Calculated properties

When Na2Cu(NO3)4 (#14) is calculated with r²SCAN, the first-neighbor distance r(N–O) is 1.23 angstrom, the first-neighbor distance r(Cu–O) is 1.95 angstrom and the first-neighbor distance r(Na–O) is 2.36 angstrom.
We ran r²SCAN+rVV10 on AuBi (#194) and found that its DOS(EF) is 0.41 per eV per atom.
We ran PBEsol+DMFT on rutile VO2 (P42/mnm) and found that its maximum long-time d-shell magnetic moment in the paramagnetic phase is 0.640 μ_B and its largest instantaneous d-electron local moment is 1.573 μ_B.
We ran r²SCAN+rVV10 on YAsS4 (#2) (at a temperature of 300 K) and found that its intragrain lattice thermal conductivity along a for a grain size of 100 nm is 2.6 W m-1 K-1, its lattice thermal conductivity κL of an individual 100 nm crystallite along the b axis is 1.9 W m-1 K-1 and its intragranular κ_lat along the c axis (grain size 100 nm) is 0.65 W m-1 K-1.
When GdPd (#63) is calculated with GGA-PBEsol, the ΔHf is -0.8 eV atom⁻¹. Experiment gives GdPd (Cmcm) a formation enthalpy of -165.2 kJ/mol (powder, direct synthesis calorimetry).
When Y3Mg3Rh2Ir (#189) is calculated with r²SCAN, the DOS(EF) is 0.49 per eV per atom.
When UHf4N5 (#166) is calculated with r²SCAN, the volume is 12 Å³ per atom.
We ran BEEF-vdW on IrAg7 (#225) (ε_biax = +3% in the (001) plane) and found that its wavenumber of the lowest-lying optical phonon at the Brillouin zone centre (negative if imaginary) is 53.20 cm⁻¹.
We ran SevenNet-l3i5 (machine-learned potential) on CsRbK2Ca4As4 (#107) and found that its compression modulus is 18 GPa.
When LiSi (#88) is calculated with r²SCAN, the volume is 16 Å³ per atom. Experiment gives it a volume of 15.70 Å³/atom (293 K, diffraction).
When CsTi2OTe2 (#123) is calculated with r²SCAN+rVV10, the net magnetic moment μ is 0.0 μB per atom.
We ran r²SCAN on TiMn3P2 (#12) and found that its volume magnetization μ0M is 0.45 T and its spin polarisation P(EF) is 31 %.
We ran r²SCAN+U on PbIn2CrF8 (#2) and found that its Vzz at the Pb nucleus is -16.5 ×10²¹ V/m², its EFG asymmetry parameter η at the Pb site is 0.92, its Vzz at the In nucleus is -13.5 ×10²¹ V/m², its EFG asymmetry parameter η at the In site is 0.33, its unsigned quadrupole coupling constant (QCC) of In is 252 MHz and its highest zero-field quadrupole resonance frequency of the In nuclei is 41.6 MHz.
We ran r²SCAN on CuMg30AlO32 (#123) and found that its B/G ratio is 1.32, its longitudinal wave velocity is 9.52 km s⁻¹, its transverse elastic wave velocity vt is 5.85 km s⁻¹, its average speed of sound is 6.45 km s⁻¹, its Debye characteristic temperature is 914 K and its lower limit of lattice thermal conductivity is 2.7 W m-1 K-1.
We ran r²SCAN on Sc2Pd3Al9 (C2/c) and found that its Vzz at the Sc nucleus is -0.59 ×10²¹ V/m², its EFG asymmetry parameter η at the Sc site is 0.40, its unsigned quadrupole coupling constant (QCC) of Sc is 3.12 MHz and its highest zero-field quadrupole resonance frequency of the Sc nuclei is 0.658 MHz.
When NiHf2N2 (#164) is calculated with r²SCAN (remark: the magnetic order is undecided), the largest atom-resolved magnetic moment is 0.26 μ_B, the volume magnetization μ0M is 0.00 T, the absolute spin polarisation at the Fermi level is 0.00 % and the energy change from FM to the most stable non-FM ordering is -3 meV per magnetic atom.
When a-Si0.7Nb0.3O1.84N0.2/4H-SiC is calculated with r²SCAN with hybrid band edges (remark: a learned potential made the glass; this method failed a lab check: barrier for electrons), the conduction band discontinuity (insulator minus the semiconductor) is 0.563 eV.
When cubic Cu3N (uniaxial [111] strain of +3%) is calculated with HSE, the cell length a is 3.827 angstrom, the calculated density is 6.072 g/cc, the ⟨dNN⟩ is 1.913 angstrom, the shortest N–neighbor distance in the first coordination shell is 1.913 angstrom, the longest N bond length in the first coordination shell is 1.913 angstrom and the mean transverse strain ε_trans is -1.200 %. As measured, unstrained Cu3N (Pm-3m) has a density of 5.84 g/cm³ (298 K). As measured, unstrained Cu3N (cubic, Pm-3m) has a = 3.8 Å.
We ran r²SCAN+rVV10 on Rb3YAc2S6 (#12) and found that its average electron effective mass is 0.60 mₑ.
We ran r²SCAN with spin–orbit coupling on electrons as charge carriers in HfPN3 (#15) and found that its max. power factor/τ (T = 300 K) is 16 ×10¹⁰ W/(m K² s), its max. power factor/τ (T = 600 K) is 29 ×10¹⁰ W/(m K² s) and its max. power factor/τ (T = 900 K) is 37 ×10¹⁰ W/(m K² s).
We ran r²SCAN on Y2Ni3IrGe4 (#115) and found that its occupation n_4s per Ge atom is 1.4, its occupied Ge 4s band center relative to the Fermi level is -9.47 eV, its occupation n_4p per Ge atom is 3.0 and its occupied Ge 4p band center relative to the Fermi level is -3.86 eV.
We ran optB88-vdW on YRhPdZn (F-43m) (remark: doubtful: it includes the strain energy of another functional's geometry) and found that its ΔHf is -0.7 eV atom⁻¹.
When AgAuGa2Se4 (I-4) is calculated with r²SCAN+rVV10, the calculated bandgap energy is 0.2 eV.
We ran r²SCAN+rVV10 on Rb2CuBr2Cl2(110) (#64) (Cl-terminated, with Br beneath, from the bulk band edges) and found that its valence band maximum below the vacuum level is 6.1 eV.